Measured properties

## C9H3Co2FO6 (C2/c, Z = 4, 150 K, diffraction)
Lab-measured results
cell volume V: 924 Å³

## EuRh2As2 (I4/mmm, Z = 2, single crystal, single-crystal X-ray diffraction)
Lab-measured results
cell volume V: 187 Å³

## CsCl (CsCl structure, Pm-3m, Z = 1, 293 K)
Lab-measured results
cell volume V: 70 Å³

## SrCr2O4 (Pmmn, Z = 4, diffraction)
Lab-measured results
cell volume V: 350 Å³